Computed values

Cd2Al2Se3Te2 (P-3m1, #164)
functional: vdW-DF3-opt2
V/N: 27.4 Å^3/atom

PbTh2O2 (P-3m1, #164)
functional: r2SCAN
V/N: 22.1 Å^3/atom

TiSSe (Pmn21, #31)
functional: rVV10
V/N: 21.4 Å^3/atom

LaZnAl (Pnma, #62)
functional: r2SCAN
V/N: 23.0 Å^3/atom

WPtCu (P4/nmm, #129)
functional: r2SCAN
V/N: 14.2 Å^3/atom

YZr3 (P-6m2, #187)
functional: mBEEF
V/N: 25.2 Å^3/atom

NaY(SeO3)2 (Pna21, #33)
functional: r2SCAN
V/N: 14.7 Å^3/atom
observed: volume = 14.68 Å³/atom (diffraction)

Sc8Zr (Fmm2, #42)
functional: r2SCAN
V/N: 24.8 Å^3/atom

TiPt2Al2 (Pmmn, #59)
functional: r2SCAN
V/N: 16.6 Å^3/atom

KUH2Cl8 (P-1, #2)
functional: r2SCAN+rVV10
V/N: 27.5 Å^3/atom

CaO2 (C2/c, #15)
functional: PBEsol
V/N: 12.5 Å^3/atom

FeIr5 (Cmmm, #65)
functional: r2SCAN+rVV10
V/N: 13.8 Å^3/atom

PbMg4SeTe4 (I4/mmm, #139)
functional: PET-MAD-S 1.6 (machine-learned potential)
V/N: 27.0 Å^3/atom

Mn2Ga2Si (P-3m1, #164)
functional: r2SCAN
remark: doubtful
V/N: 14.5 Å^3/atom

Ba2ScAg3Sb4 (P-4m2, #115)
functional: r2SCAN+rVV10
V/N: 27.7 Å^3/atom

Ta3WCo2 (Fmm2), +0.75% biaxial strain in the (001) plane
functional: PBEsol
V/N: 14.8 Å^3/atom